[r2SCAN meta-GGA] Na2SrZn (space group P4mm): density = 2.47 g/cm³, energy above competing phases = 105 meV/atom, cohesive energy = 1.35 eV/atom, states at Fermi level = 0.38 per eV per atom
[r2SCAN meta-GGA] Ac2O9Zr3 (space group P-1): density = 7.27 g/cm³, energy above competing phases = 51 meV/atom, cohesive energy = 7.26 eV/atom
[r2SCAN+rVV10] NiSSb (space group P213): density = 6.84 g/cm³, cohesive energy = 3.97 eV/atom, states at Fermi level = 0.40 per eV per atom [lab value: density 6.65 g/cm³ (ullmannite, specific gravity of mineral)]
[r2SCAN meta-GGA] BNaO2 (space group P21/c): volume = 12.8 Å³ per atom [lab value: BNaO2 (R-3c): volume 11.08 Å³/atom (diffraction)]